Task: estimate the HSEsol result for Ge replacing As in tetragonal BaCu₆As₂ (space group P4/mmm) (1 out of 8).
Answer: mean density of states in a window of roughly ±0.4 eV centred on EF 0.204 states/eV per atom

Task: estimate the r²SCAN + spin-orbit coupling result for hole carriers in 2H delafossite copper indium oxide (remark: The undoped crystal's own electrons and holes change the coefficient by 10 μV/K or more up to 10¹⁹ per cm³ at 600 K and up to 10²⁰ at 900 K, and the second set's often at heavier doping and lower temperature too. Those values, of which some even have their sign reversed, hang on the gap, and on giving electrons and holes the same relaxation time. r2SCAN usually makes a gap too narrow. HSE06 gives these bands a gap of 1.68 eV).
Answer: thermopower at 900 K for a doping level of 1e+18 cm⁻³ -201 μV/K, thermopower at 900 K for a doping level of 1e+19 cm⁻³ 75 μV/K, thermopower at 900 K for a doping level of 1e+20 cm⁻³ 460 μV/K and thermopower at 900 K for a doping level of 1e+21 cm⁻³ 278 μV/K

Q: What does r²SCAN+rVV10 give for cubic cesium tin(IV) iodide (space group Fm-3m)?
A: The zz component of the Cs electric-field-gradient tensor in its principal axis system is 0.00 ×10²¹ V/m², the zz component of the Sn electric-field-gradient tensor in its principal axis system is 0.00 ×10²¹ V/m², the zz component of the I electric-field-gradient tensor in its principal axis system is 56.2 ×10²¹ V/m², the ηQ(I) is 0.00, the I quadrupolar coupling magnitude is 934 MHz and the highest nuclear quadrupole resonance frequency of iodine is 280 MHz.

Measurements on unstrained WO3 (P21/c) find a volume of 13.22 Å³/atom (diffraction).
Q: What does r2SCAN give for gamma-tungsten trioxide (uniaxial strain ∥ [010]: +1%) (remark: doubtful: the cell isn't fully relaxed)?
A: The cell volume per atom is 13 A^3/atom.

Q: What does HSE06 give for FrGdCdSe3 (space group Cmcm)?
A: The calculated Eg (direct) is 2.97 eV and the bandgap calculated with spin–orbit coupling (SOC) is 2.74 eV.

Task: estimate the r²SCAN+U result for rhombohedral Ag₆MnF₁₂ (space group R-3).
Answer: plasma frequency 0.67 eV, √⟨v_F²⟩ 0.77 ×10⁵ m/s, ρ0λ product 91.4 ×10⁻¹⁶ Ω m², smallest intraband plasma frequency 0.52 eV, largest intraband plasma frequency 0.73 eV and resistivity scaling figure of merit ρλ for the best axis 78.4 ×10⁻¹⁶ Ω m²

Q: What does r2SCAN give for tetragonal K₂AgAuF₆ (space group I4/mmm)?
A: The hole eff. mass (ab plane) is 2.1 m_0 and the c-axis hole effective mass is 0.58 m_0.

Q: What does HSE06 give for S replacing O in titanium dioxide-II (remark: further charges may be stable)?
A: The (4+/0) thermodynamic transition level above the valence band edge is 2.57 eV and the (4+/0) thermodynamic transition level below the conduction band edge is 1.62 eV.